Computed values

At the DFT (PBEsol) level, Zn2AuAl (space group P4/mmm) shows a calculated electronic band gap of 0.00 eV.
According to hybrid DFT (HSE06), MgV3O8 (space group C2/c) has a calculated electronic band gap of 2.94 eV.
At the hybrid DFT (HSE06) level, SmCuOTe (space group P4/nmm) (remark: 4f levels left out) shows a calculated electronic band gap of 2.19 eV.
At the hybrid DFT (HSE06) level, RbK2Br3 (space group Immm) shows a calculated electronic band gap of 5.61 eV.
Experiment gives SiP (Cmc21) a band gap of 1.71 eV. At the HSE06+D3(BJ) level, SiP (space group R3m) shows a calculated electronic band gap of 0.84 eV.
According to DFT (r2SCAN), KLiMoO4·H2O (space group Pbca) has a calculated electronic band gap of 4.96 eV.
At the WC level, CdSnN2 (space group R-3m) shows a calculated electronic band gap of 0.00 eV.
According to DFT (r2SCAN), Pt2Mo-type MoNi2 has a calculated electronic band gap of 0.00 eV.